Experiment gives unstrained TiPt (Pm-3m) a volume of 16.26 Å³/atom (diffraction). B19 TiPt (Pmma) (+2% biaxial strain in the (001) plane) was studied in GGA-PBEsol, where its cell volume per atom equals 15.5 Å3/atom.
Within r2SCAN+rVV10, MnCoSe2 (P-4m2) (remark: doubtful: it relaxed to a cell whose proportions differ from the given one's by over 8%) is found to have a heat of formation of -0.38 eV atom⁻¹.